formula; symmetry; case; experimental value; functional; result
β-W; -; +1.5% equibiaxial strain in (001); -; GFN1-xTB (tight binding); lowest optical phonon frequency at Γ (imaginary shown as negative) 20.90 cm^-1
AuGe2Zr; P4/nmm; -; -; DFT (PBEsol); lowest optical phonon frequency at Γ (imaginary shown as negative) 30.02 cm^-1
CClF3; Cmc21; pressure: 8 GPa; -; r2SCAN+D3(BJ); lowest optical phonon frequency at Γ (imaginary shown as negative) 67.76 cm^-1
As2W; C2/m; uniaxial ε_[010] = +3%, ε_⊥ = 0; -; PET-OMat-S (machine-learned potential); lowest optical phonon frequency at Γ (imaginary shown as negative) 116.5 cm^-1
rhombohedral perovskite KNbO3; -; -1% equibiaxial strain in (11-20); unstrained KNbO3 (Amm2): electronic permittivity = 4.69, refractive index = 2.33 (at 633 nm); r2SCAN+D3(BJ); "lowest optical phonon frequency at Γ (imaginary shown as negative) 149.3 cm^-1; relative permittivity ε_r (electronic contribution, averaged over directions) 5.058; orientationally averaged refractive index in the long-wavelength limit 2.249"
Pb2Sn2SSe3; Pmm2; -0.75% uniaxial strain along [010]; -; BEEF-vdW; lowest optical phonon frequency at Γ (imaginary shown as negative) -90.84 cm^-1
Bi2Sb2TiZr3; P3m1; -; -; PET-OMat-S (machine-learned potential); lowest optical phonon frequency at Γ (imaginary shown as negative) 64.13 cm^-1
GaInMgO4; Imma; -; -; PET-OMat-S (machine-learned potential); "lowest optical phonon frequency at Γ (imaginary shown as negative) 92.35 cm^-1; average lattice thermal conductivity at room temperature 12.07 W m-1 K-1; isotopically pure lattice thermal conductivity κ_pure at room temperature, averaged over x, y and z 12.12 W m-1 K-1"
monoclinic Cu2S3Sn; -; pressure: 3 GPa; -; DFT (r2SCAN); lowest optical phonon frequency at Γ (imaginary shown as negative) 53.82 cm^-1
O4SeZn; I41/a; -; -; rVV10; lowest optical phonon frequency at Γ (imaginary shown as negative) 67.16 cm^-1
Br2Cl2GeNa2; Cmmm; -; -; DFT (PBEsol); "lowest optical phonon frequency at Γ (imaginary shown as negative) 39.66 cm^-1; relative permittivity ε_r (electronic contribution, averaged over directions) 3.670; orientationally averaged refractive index in the long-wavelength limit 1.916"
Ta4Mo; R-3m; -; -; DFT (PBEsol); "lowest optical phonon frequency at Γ (imaginary shown as negative) 127.3 cm^-1; 300 K lattice-scattering resistivity in the basal plane 16.29 micro-ohm cm; c-axis electron-phonon resistivity at room temperature 17.53 micro-ohm cm; electron-phonon coupling strength λ 0.726; electron MFP at room temperature 4.393 nm"
Cd6SSe2Te3; Pmm2; -; -; N12; lowest optical phonon frequency at Γ (imaginary shown as negative) 20.42 cm^-1
AgBiSTe; R3m; -; -; DFT (PBEsol); lowest optical phonon frequency at Γ (imaginary shown as negative) 62.69 cm^-1
Cd3GaLa4; R-3m; in the La4Zn3Ga lattice; -; DFT (PBEsol); lowest optical phonon frequency at Γ (imaginary shown as negative) 52.24 cm^-1
Ba2CaAl2As4; C2/m; -; -; PET-OMAD-S (machine-learned potential); "lowest optical phonon frequency at Γ (imaginary shown as negative) 56.16 cm^-1; average lattice thermal conductivity at room temperature 2.083 W m-1 K-1; isotopically pure lattice thermal conductivity κ_pure at room temperature, averaged over x, y and z 2.088 W m-1 K-1"
BrClH2O2Sr2; P3m1; -; -; DFT (r2SCAN); lowest optical phonon frequency at Γ (imaginary shown as negative) 43.22 cm^-1
Cs2H4Mg; I4/mmm; -; -; DFT (PBEsol); "lowest optical phonon frequency at Γ (imaginary shown as negative) 62.44 cm^-1; relative permittivity ε_r (electronic contribution, averaged over directions) 3.846; orientationally averaged refractive index in the long-wavelength limit 1.961; birefringence (n_e − n_o) -0.072"
AlN4Sc2Y; Pmmm; -; -; DFT (PBEsol); lowest optical phonon frequency at Γ (imaginary shown as negative) -156.9 cm^-1
LaYCN2O2; P3m1; at 20 GPa; -; vdW-DF-cx; lowest optical phonon frequency at Γ (imaginary shown as negative) 93.94 cm^-1
Cd2S3TeZn2; P3m1; in the Mg2Zn2S3Te lattice; -; MACE-MPA-0 (machine-learned potential); lowest optical phonon frequency at Γ (imaginary shown as negative) 16.81 cm^-1
CrLuOY2; P4/mmm; pressure: 15 GPa; -; DFT (r2SCAN); lowest optical phonon frequency at Γ (imaginary shown as negative) 106.5 cm^-1
Co4Si; I4/m; under uniaxial strain of -0.5% in the [001] direction; -; DFT (r2SCAN); lowest optical phonon frequency at Γ (imaginary shown as negative) 181.2 cm^-1
AlGaN2; P4/mmm; under uniaxial strain of -3% in the [100] direction; Al0.5Ga0.5N (alloy, P63mc): electronic permittivity = 4.4 (film, in the basal plane, infrared ellipsometry); DFT (PBEsol); "lowest optical phonon frequency at Γ (imaginary shown as negative) 230.6 cm^-1; relative permittivity ε_r (electronic contribution, averaged over directions) 6.373; average lattice thermal conductivity at room temperature 27.50 W m-1 K-1; phonon thermal conductivity perpendicular to the c-axis at room temperature 30.20 W m-1 K-1; κ_ph ∥ c at room temperature 22.10 W m-1 K-1; isotopically pure lattice thermal conductivity κ_pure at room temperature, averaged over x, y and z 27.71 W m-1 K-1"
MgO5Zn4; I4/mmm; +1.5% equibiaxial strain in (100); -; DFT (PBEsol); "lowest optical phonon frequency at Γ (imaginary shown as negative) 88.01 cm^-1; average lattice thermal conductivity at room temperature 7.601 W m-1 K-1; phonon thermal conductivity perpendicular to the c-axis at room temperature 8.143 W m-1 K-1; isotopically pure lattice thermal conductivity κ_pure at room temperature, averaged over x, y and z 7.668 W m-1 K-1"
Cr2Br7Cl; Cm; -; -; rVV10; lowest optical phonon frequency at Γ (imaginary shown as negative) 28.09 cm^-1
AsTe3; Pmmm; in the SbTe3 lattice; -; DFT (r2SCAN); lowest optical phonon frequency at Γ (imaginary shown as negative) -85.35 cm^-1
CO2; R-3m; pressure: 3 GPa; -; r2SCAN+D3(BJ); lowest optical phonon frequency at Γ (imaginary shown as negative) 216.7 cm^-1
BaMgAs2; P-6m2; -; -; vdW-DF3-opt1; lowest optical phonon frequency at Γ (imaginary shown as negative) -38.83 cm^-1
Ag5Ge; R32; -; -; MACE-MPA-0 (machine-learned potential); lowest optical phonon frequency at Γ (imaginary shown as negative) 50.67 cm^-1
BaSrNiVO6; F-43m; -; -; PET-OMat-S (machine-learned potential); lowest optical phonon frequency at Γ (imaginary shown as negative) -55.99 cm^-1
wurtzite CdTe; -; +3% equibiaxial strain in (11-20); -; Stillinger-Weber (force field); lowest optical phonon frequency at Γ (imaginary shown as negative) 46.49 cm^-1